First-principles data

Q: What does PBEsol give for tetragonal intermetallic Cd2Sc3Ag [#123]?
A: The bulk modulus is 81 GPa.

In experiments on AgGaO2 (R-3m), the bulk modulus is 169 GPa (3-layer polytype, powder, synchrotron XRD to 9.7 GPa).
Task: estimate the r2SCAN result for α-AgGaO2 [R-3m].
Answer: bulk modulus 160 GPa

Q: What does r2SCAN give for orthorhombic intermetallic LaMgNiAl [#36]?
A: The bulk modulus is 68 GPa.

Task: estimate the r2SCAN+rVV10 result for orthorhombic AuAsSe [#29].
Answer: bulk modulus 44 GPa

Q: What does r2SCAN give for tetragonal intermetallic HfZrMoZn [#99]?
A: The bulk modulus is 127 GPa.

Task: estimate the r2SCAN result for hexagonal intermetallic LaRu2 [#194].
Answer: bulk modulus 149 GPa

Task: estimate the r2SCAN result for monoclinic chromium cobalt phosphide Cr3CoP4 [#6].
Answer: bulk modulus 97 GPa

Task: estimate the r2SCAN+rVV10 result for phoenicochroite (Pb2CrO5).
Answer: bulk modulus 46 GPa

Q: What does r2SCAN give for monoclinic silver copper fluoride Ag2CuF6 [#14]?
A: The bulk modulus is 65 GPa.

Q: What does r2SCAN+rVV10 give for hexagonal potassium cobalt selenide K6CoSe4 [#186]?
A: The bulk modulus is 23 GPa.

Task: estimate the r2SCAN result for Mn2Pt4Zn3 [C2/m].
Answer: bulk modulus 172 GPa

In the lab, MgSiO3 (Pnma) shows a bulk modulus of 259.5 GPa (orthorhombic perovskite, powder, 300 K, third-order Birch-Murnaghan equation of state).
Q: What does r2SCAN+U give for orthorhombic MgSiO3 perovskite?
A: The bulk modulus is 257 GPa.

Task: estimate the r2SCAN result for tetragonal intermetallic Sc3PdAl12 [#123].
Answer: bulk modulus 99 GPa

Task: estimate the LDA result for rhombohedral Mg5PbSSe5 [#146].
Answer: bulk modulus 45 GPa

Task: estimate the r2SCAN result for tetragonal yttrium palladium antimonide YPd5Sb [#123].
Answer: bulk modulus 136 GPa

Task: estimate the r2SCAN result for monoclinic intermetallic Rh2In5 [#12].
Answer: bulk modulus 95 GPa